Computed values

Formula; Space group; Case; Theory; Remark; Result; observed
Al3 B6 Mn5 Ru1; #38; -; r²SCAN; -; enthalpy of formation -0.4 eV/atom; -
PuPd2Si2; I4/mmm; -; r²SCAN; -; "real part of the dielectric function at 633 nm -3.5; absorptive part ε_2 of the complex permittivity for 633 nm light 13"; -
Cu3 Pd3 S8; #166; -; HSE06; -; maximum absolute site-projected moment within Cu spheres 0.52 Bohr magnetons; -
delafossite PdRhO2; -; -; r²SCAN; -; "rms atomic displacement of palladium per Cartesian direction at 298 K 0.077 Å; rms atomic displacement of rhodium per Cartesian direction at 298 K 0.054 Å; rms atomic displacement of oxygen per Cartesian direction at 298 K 0.067 Å"; -
Ni2 Pd1; #227; -; r²SCAN; -; cell volume per atom 12 Å³ per atom; -
Ba1 O5 Pd1 Y2; #127; calculated at 600 K; r²SCAN; -; "κ_L,a 1.7 W/(m·K); lattice thermal conductivity κ_l in the b direction 1.7 W/(m·K); LTC along the c-axis 2.3 W/(m·K)"; -
Fe3S4; C2/m; on the lattice of Fe3Se4; PBEsol; -; net spin moment 0.6 μ_B/atom; unstrained Fe3S4 (Fd-3m): saturation moment per atom = 0.4843 μB (powder, 10 K, magnetometry)
Pd3 Rh1 Te2; #72; -; r²SCAN; -; "hyperbolic window width 0.00 eV; ⟨ε_2^inter⟩ (800–2500 nm) 36"; -
Hf1 Mn9 Mo2; #8; -; r²SCAN; -; total spin magnetic moment with spin-orbit coupling 3.99 μB per formula unit; -
F7 Fr3 Pb2; #139; -; r²SCAN; -; "hull distance 1 meV/atom; density 6.88 g/cc; formation energy with SOC -2.630 eV/atom"; -
cubic BaO(100) on an orthorhombic P(010) substrate; -; -; r2SCAN+rVV10; -; "work of separation W_sep 0.469 J/m²; minimum interfacial distance 3.54 Å; interface dipole potential step ΔV -1.28 eV"; -
Fe3Co2Mn; P-3m1; -; revTPSS; doubtful: it includes the strain energy of another functional's geometry; enthalpy of formation 0.0 eV/atom; -